Calculated properties

r²SCAN+rVV10 run on In8As7P in F-43m finished: mean linear CTE at 300 K = 5.1 ppm/°C, mean αL (300–1000 K) = 5.5 ppm/°C, mean linear CTE at 300 K (full QHA) = 5.2 ppm/°C, mean Gruneisen coefficient γ(300 K) = 0.66, (∂P/∂T)_V at 300 K = 0.92 MPa/K, ZPE-induced relative change in equilibrium volume = 0.31 % of volume
r2SCAN run on Hf₆O in No. 162 finished: Hf 5d orbital occupancy per atom = 2.9, barycentre of the filled part of the Hf 5d band referenced to the Fermi energy = -1.72 eV, O 2p orbital occupancy per atom = 4.8, barycentre of the filled part of the O 2p band referenced to the Fermi energy = -7.40 eV
LDA run on Ga₃NAs₂ in No. 156, at 3 GPa finished: density of states N(E) averaged over approximately EF ± 0.2 eV = 0.091 states/eV per atom
r2SCAN run on hexagonal V₅Si₃, (101̄0) surface plane, top layer Si, then V finished: electron work function = 4.78 eV
HSE06 run on Cu2ZrTe2Se in C2/m finished: mean atomic volume = 24.4 Å3/atom
r²SCAN+rVV10 with HSE06 band edges run on Sb₃AsSe₆ in No. 11, Sb-site vacancy (V_Sb), 2e (0.43, 0.25, 0.86), under optimal growth conditions for forming this defect finished: formation energy for EF in the middle of the band gap = -0.12 eV
r2SCAN run on Ni₂ScGe₂Si in No. 139 finished: bulk elastic modulus = 133 GPa
r²SCAN+rVV10 with HSE06 band edges run on SnIn₂MgAs₄ in No. 121, As-site vacancy (V_As) (remark: further charges may be stable) finished: spectral width of the emission at T = 300 K (h⁺ capture, initial q = -1) = 0.26 eV
r²SCAN+rVV10 run on K2MnCl4Br2 in I4/mmm, Re substituting for Mn, 1 in 4 finished: total magnetization of the cell = 12 Bohr magnetons, largest on-site spin moment = 3.056 Bohr magnetons
r²SCAN+U run on Mn₂Ba₂F₁₁ in No. 145 finished: K/G = 2.06, longitudinal wave speed cL = 3.86 km s⁻¹, transverse sound velocity = 2.09 km s⁻¹, mean acoustic wave velocity = 2.34 km s⁻¹, Debye characteristic temperature = 284 K, minimum phonon thermal conductivity = 0.75 W m⁻¹ K⁻¹
PBEsol run on WTi₄ in No. 11, (010) surface plane, 9.1 Å thin film finished: electron work function = 4.46 eV
r2SCAN run on Ti₅Si₃ in No. 140 finished: centroid of the Ti-projected phonon DOS = 229 cm^-1, centroid of the Si-projected phonon DOS = 321 cm^-1
vdW-DF-cx run on rhombohedral WS₂ finished: mean atomic volume = 17.7 Å3/atom; vs expt.: volume = 17.74 Å³/atom (diffraction)
PBEsol+U+D3(BJ)-ATM run on Ba2SrUO6 in R-3 finished: computed widest gap in the density of states around EF = 3.491 eV, computed E_gap (HOMO-LUMO) = 3.491 eV
r²SCAN+rVV10 run on Bi₅SnLa₂ in No. 65 finished: N(EF) with SOC = 0.64 per eV per atom
r²SCAN+rVV10 run on orthorhombic PbCsBr₃ in No. 62 finished: band gap pressure coefficient = -5.0 meV/GPa, computed bandgap volume deformation potential αV = 0.09 eV, computed slope of the minimum direct gap vs. ln(V/V0) = 0.38 eV, bulk modulus (K) = 18.7 GPa; vs expt.: bulk modulus = 17.5 GPa (orthorhombic perovskite, 300 K, high-pressure synchrotron powder XRD)
HSE06 run on V₅O₉ in No. 1 finished: largest sphere-integrated V moment magnitude = 1.46 Bohr magnetons
r²SCAN+rVV10 run on U₃CeRb₄Te₈ in No. 166 finished: magnetic moment per atom = 0.62 μB per atom
r2SCAN run on Au₇GeBi₂ in No. 115 finished: product of resistivity and electron mean free path along the least favourable axis = 36.2 ×10⁻¹⁶ Ω m²
r2SCAN run on GaZr₂Y₂Sb in No. 107 finished: plasma frequency ωp = 2.86 eV, r.m.s. Fermi speed = 3.03 ×10⁵ m/s, ρ·λ = 20.2 ×10⁻¹⁶ Ω m², ωp,min = 2.33 eV, maximum Drude plasma frequency = 3.09 eV, resistivity scaling figure of merit ρλ for the best axis = 17.4 ×10⁻¹⁶ Ω m²
r²SCAN+D3(BJ)-ATM run on MgP4O8 in P-1 (remark: doubtful) finished: average electron effective mass = 6.44 m_0
r²SCAN+rVV10 run on amorphous Zn62Ga38 oxide (remark: a learned potential made the glass) finished: harmonic heat capacity at 100 K = 0.229 J/(g K), harmonic heat capacity at 150 K = 0.325 J/(g K), harmonic heat capacity at 200 K = 0.399 J/(g K), harmonic heat capacity at 250 K = 0.454 J/(g K), harmonic heat capacity at 300 K = 0.494 J/(g K), harmonic heat capacity at 400 K = 0.545 J/(g K)
r2SCAN run on CoNbAs in No. 62 finished: formation enthalpy = -0.50 eV/atom
PBEsol run on hexagonal diamond Sn finished: bulk elastic modulus = 42 GPa; vs expt.: Sn (I41/amd): bulk modulus = 58.2 GPa (cast)